DFT results

formula	space group	case	theory	volume [Å³/atom]	experiment
Pd5ZnP	P4/mmm	-	DFT-r2SCAN	14.7	-
In$_{4}$NAs$_{3}$	P3m1, trigonal	-	DFT-r2SCAN	25.0	-
β-Ca$_{2}$(SO$_{4}$)$_{2}$·H$_{2}$O	-	-	DFT-r2SCAN	12.0	Ca2H2S2O9 (C2): volume = 11.76 Å³/atom (diffraction)
CdAg$_{2}$TiS$_{4}$	I$\bar{4}$, tetragonal	-	OFR2	22.8	-
AlInB8P6Sb4	Pm	-1% uniaxial strain along [010]	DFT-HSE06	16.1	-
PdPt$_{2}$Ag	R$\bar{3}$m, rhombohedral	-	DFT-r2SCAN	15.6	-
V$_{4}$CrW	P2/m, monoclinic	-	optB88-vdW	13.5	-
La8Pd5Au	I-4	-	DFT-r2SCAN	28.1	-
NaCd$_{2}$AlSe$_{4}$	I$\bar{4}$, tetragonal	external pressure of 2 GPa	DFT-r2SCAN	26.6	-
Ca$_{6}$MgCd$_{3}$Ga$_{2}$	I4mm, tetragonal	-	DFT-HSE06	27.8	-
Na$_{2}$CdSiSe$_{4}$	I$\bar{4}$2m, tetragonal	-	r2SCAN+D3(BJ)	23.2	-
spinel LiTi$_{2}$O$_{4}$	Fd$\bar{3}$m, cubic	-	DFT (LDA)	10.1	volume = 10.55 Å³/atom (diffraction)
FeCoPd6	P4/mmm	-0.75% biaxial strain in the (001) plane	PET-OMat-S (machine-learned potential)	14.5	-
YSc$_{3}$Ni$_{4}$	R$\bar{3}$m, rhombohedral	-	DFT-r2SCAN	16.6	-
Sr$_{2}$Zn$_{2}$GaSi	Fmmm, orthorhombic	-	r2SCAN+rVV10	24.4	-
Ga$_{4}$Al$_{2}$N$_{4}$SbP	Cm, monoclinic	-	DFT-HSE06	14.6	-
Al2BAs3	P3m1	-1% uniaxial strain along [0001]	MS2	19.7	-
Ca2PdIrIn	Pmmm	1 + 1 superlattice	DFT-PBEsol	22.0	-
BaCaGeBi	Pmmm	-	r2SCAN+SOC	31.8	-
X2 phase yttrium monosilicate	-	-	DFT-r2SCAN	13.4	volume = 13.32 Å³/atom (diffraction)
Rb$_{2}$PdF$_{3}$Cl	Amm2, orthorhombic	-	PET-MAD-S 1.6 (machine-learned potential)	22.2	-
MgCdTe2	P-4m2	-	PBEsol+D3	33.2	-
La$_{3}$N$_{2}$Br	P6$_{3}$/mmc, hexagonal	-	DFT-r2SCAN	21.9	-
V$_{4}$O$_{5}$F$_{7}$	P1, triclinic	-	r2SCAN+U	12.4	-
TiTa$_{2}$Mo$_{3}$	P4/mmm, tetragonal	-	DFT-r2SCAN	16.4	-
Ti$_{6}$PdSe$_{2}$	P$\bar{6}$2m, hexagonal	-	DFT-HSE06	16.0	-
ScPt$_{2}$Ga	Cmcm, orthorhombic	-	DFT-r2SCAN	16.6	-
Cu$_{2}$Ni$_{2}$O$_{5}$	P2/m, monoclinic	-	r2SCAN+U	9.5	-
C4H7BrINS2	Cc	-4.5% uniaxial strain along [100]	rVV10	13.8	unstrained C4H7BrINS2 (Cc): volume = 14.56 Å³/atom (293 K, diffraction)
TiNb5SnTe	Fmmm	-	r2SCAN+rVV10	18.2	-
LaVMn$_{2}$	P2$_{1}$/c, monoclinic	-	DFT-r2SCAN	20.4	-
UNi$_{6}$Ge$_{6}$	P6/mmm, hexagonal	-	DFT-r2SCAN	13.8	-